Calculations on dolomite (MgCaC2O6) ((0001) biaxial strain, ε = -3%) with PBEsol yield an atomic volume of 10.4 Å^3/atom. In experiments on unstrained MgCaC2O6 (R-3), the volume is 10.71 Å³/atom (diffraction). Calculations on orthorhombic bismuth tellurochloride in No. 62 with r²SCAN+rVV10 yield an E_f of -0.64 eV per atom. As measured, BiTeCl (P63mc) has a formation enthalpy of -165 kJ/mol (at 298 K, from vapour pressures). Calculations on rock-salt barium sulfide (110) in No. 225 (thickness t = 15.7 Å) with PBE+D3(BJ) (remark: doubtful: it includes the strain energy of another functional's geometry) yield a surface energy of 0.84 J/m^2. Calculations on NaBaInSb2 in I-4m2 with r²SCAN+rVV10 yield an atomic volume of 31.6 Å^3/atom. Calculations on tetragonal zirconium oxysulfide with PBE0 yield a calculated direct band gap of 2.363 eV. Calculations on tetragonal ReTiSr2O6 in No. 124 with r²SCAN+U yield a ρ of 6.86 g/cm^3 and a total density of states (TDOS) at EF of 0.043 per eV per atom. Calculations on cubic PtBa2 in No. 225 with PBE yield a ρ of 6.81 g/cm^3, a ΔE vs. competing phases of 4 meV atom⁻¹, a cohesive energy per atom of 3.71 eV per atom and a total density of states (TDOS) at EF of 0.58 per eV per atom. With PBE0, we obtain for TlNiCl3 in Pm-3m a net magnetization of 0.00 Bohr magnetons per atom. Calculations on tetragonal Pb4CaO5 in No. 87 with r2SCAN yield a net magnetization of 0.00 Bohr magnetons per atom. With r2SCAN, we obtain for orthorhombic Mg4SmCa2Ge4 (110) in No. 71 a surface energy of 0.88 J/m^2. Calculations on orthorhombic ZnLi2Ge3 in No. 33 (compare: mixture) with LDA against the same mixture yield a ΔE_LDA vs. competing-phase mixture of 11 meV atom⁻¹. With r2SCAN, we obtain for orthorhombic SiOTe in No. 36 an ε_inf of 4.94.